Task: estimate the r²SCAN result for Cu3VSe2S2 (space group Cmm2, #35).
Answer: max. EO coefficient rij 0.58 pm/V, maximum electro-optic figure of merit n³r 11.3 pm/V and maximum electro-optic figure of merit n³r/ε (ε along the field) 1.49 pm/V

Q: What does r²SCAN give for SrNb4O11 (space group P6_322, #182)?
A: The max. EO coefficient rij is 2.67 pm/V, the maximum electro-optic figure of merit n³r is 35.5 pm/V and the maximum electro-optic figure of merit n³r/ε (ε along the field) is 0.44 pm/V.

Q: What does r2SCAN and r2SCAN+rVV10 give for Mg3Te2Se (space group Cc, #9)?
A: The max. EO coefficient rij is 0.99 pm/V, the maximum electro-optic figure of merit n³r is 10.4 pm/V and the maximum electro-optic figure of merit n³r/ε (ε along the field) is 1.46 pm/V.

Task: estimate the r²SCAN result for ordered Mg0.25Zn0.75Se (space group P-43m, #215).
Answer: max. EO coefficient rij 2.26 pm/V, maximum electro-optic figure of merit n³r 31.5 pm/V, maximum electro-optic figure of merit n³r/ε (ε along the field) 3.60 pm/V and RI 2.406

Task: estimate the r²SCAN result for Zn2SnGeN4 (space group I-4, #82).
Answer: max. EO coefficient rij 0.79 pm/V, maximum electro-optic figure of merit n³r 13.0 pm/V and maximum electro-optic figure of merit n³r/ε (ε along the field) 1.15 pm/V

Task: estimate the r²SCAN result for ZnGaAlF6 (space group P312).
Answer: max. EO coefficient rij 1.20 pm/V, maximum electro-optic figure of merit n³r 4.38 pm/V and maximum electro-optic figure of merit n³r/ε (ε along the field) 0.42 pm/V

Q: What does r²SCAN give for LiZnP (space group F-43m, #216)?
A: The max. EO coefficient rij is 4.35 pm/V, the maximum electro-optic figure of merit n³r is 113 pm/V, the maximum electro-optic figure of merit n³r/ε (ε along the field) is 7.98 pm/V and the RI is 2.961.

Task: estimate the r²SCAN result for YCuS2 (space group P2_12_12_1, #19).
Answer: max. EO coefficient rij 2.07 pm/V, maximum electro-optic figure of merit n³r 43.9 pm/V and maximum electro-optic figure of merit n³r/ε (ε along the field) 2.65 pm/V

Q: What does r²SCAN give for Ba3Sr9Al4O16F4 (space group P422, #89)?
A: The max. EO coefficient rij is 0.24 pm/V, the maximum electro-optic figure of merit n³r is 1.42 pm/V and the maximum electro-optic figure of merit n³r/ε (ε along the field) is 0.09 pm/V.

Q: What does r2SCAN and r2SCAN+rVV10 give for Ag2WSe4 (space group I-42m, #121)?
A: The max. EO coefficient rij is 3.54 pm/V, the maximum electro-optic figure of merit n³r is 64.3 pm/V and the maximum electro-optic figure of merit n³r/ε (ε along the field) is 8.82 pm/V.

Q: What does r²SCAN give for AuGeP (space group C2, #5)?
A: The max. EO coefficient rij is 2.82 pm/V, the maximum electro-optic figure of merit n³r is 254 pm/V and the maximum electro-optic figure of merit n³r/ε (ε along the field) is 12.9 pm/V.

Q: What does r2SCAN and r2SCAN+rVV10 give for BaAg2SnSeS3 (space group P1, #1)?
A: The max. EO coefficient rij is 6.02 pm/V, the maximum electro-optic figure of merit n³r is 92.7 pm/V and the maximum electro-optic figure of merit n³r/ε (ε along the field) is 7.37 pm/V.

Task: estimate the r2SCAN and r2SCAN+rVV10 result for SiNF (space group Pmn2_1, #31).
Answer: max. EO coefficient rij 0.95 pm/V, maximum electro-optic figure of merit n³r 5.13 pm/V and maximum electro-optic figure of merit n³r/ε (ε along the field) 0.83 pm/V

Task: estimate the r²SCAN result for sillenite-type Bi12TiO20.
Answer: max. EO coefficient rij 5.48 pm/V, maximum electro-optic figure of merit n³r 74.8 pm/V, maximum electro-optic figure of merit n³r/ε (ε along the field) 1.80 pm/V and RI 2.389
When it is measured, the refractive index is 2.56.

Q: What does r2SCAN and r2SCAN+rVV10 give for Bi3GaS6 (space group Cmc2_1, #36)?
A: The max. EO coefficient rij is 10.2 pm/V, the maximum electro-optic figure of merit n³r is 363 pm/V and the maximum electro-optic figure of merit n³r/ε (ε along the field) is 5.81 pm/V.

Task: estimate the r2SCAN and r2SCAN+rVV10 result for CaLa2Se4 (space group I-42d, #122).
Answer: max. EO coefficient rij 0.91 pm/V, maximum electro-optic figure of merit n³r 19.3 pm/V and maximum electro-optic figure of merit n³r/ε (ε along the field) 0.98 pm/V

Q: What does r²SCAN give for K2ZnSi2O6 (space group C222_1, #20)?
A: The max. EO coefficient rij is 0.80 pm/V, the maximum electro-optic figure of merit n³r is 3.25 pm/V and the maximum electro-optic figure of merit n³r/ε (ε along the field) is 0.36 pm/V.

Q: What does r²SCAN give for TiSiO4 (space group F-43m, #216)?
A: The max. EO coefficient rij is 5.35 pm/V, the maximum electro-optic figure of merit n³r is 20.6 pm/V, the maximum electro-optic figure of merit n³r/ε (ε along the field) is 4.40 pm/V and the RI is 1.569.

Q: What does r2SCAN and r2SCAN+rVV10 give for Na2CdSnS4 (space group I-4, #82)?
A: The max. EO coefficient rij is 2.68 pm/V, the maximum electro-optic figure of merit n³r is 23.4 pm/V and the maximum electro-optic figure of merit n³r/ε (ε along the field) is 3.19 pm/V.

Q: What does r²SCAN give for K2Pb2O3 (space group I2_13, #199)?
A: The max. EO coefficient rij is 0.61 pm/V, the maximum electro-optic figure of merit n³r is 6.22 pm/V, the maximum electro-optic figure of merit n³r/ε (ε along the field) is 0.64 pm/V and the RI is 2.163.

Q: What does r²SCAN give for ZnSnAsP (space group I2_12_12_1, #24)?
A: The max. EO coefficient rij is 3.50 pm/V, the maximum electro-optic figure of merit n³r is 144 pm/V and the maximum electro-optic figure of merit n³r/ε (ε along the field) is 10.2 pm/V.

Q: What does r²SCAN give for ordered Cd0.2Zn0.8O (space group I-4m2, #119)?
A: The max. EO coefficient rij is 6.22 pm/V, the maximum electro-optic figure of merit n³r is 73.2 pm/V and the maximum electro-optic figure of merit n³r/ε (ε along the field) is 7.14 pm/V.

Task: estimate the r2SCAN and r2SCAN+rVV10 result for BiInSe3 (space group Cmc21).
Answer: max. EO coefficient rij 14.2 pm/V, maximum electro-optic figure of merit n³r 496 pm/V and maximum electro-optic figure of merit n³r/ε (ε along the field) 16.7 pm/V

Q: What does r²SCAN give for half-Heusler HfRhSb (space group F-43m, #216)?
A: The max. EO coefficient rij is 0.35 pm/V, the maximum electro-optic figure of merit n³r is 19.5 pm/V, the maximum electro-optic figure of merit n³r/ε (ε along the field) is 0.95 pm/V and the RI is 3.817.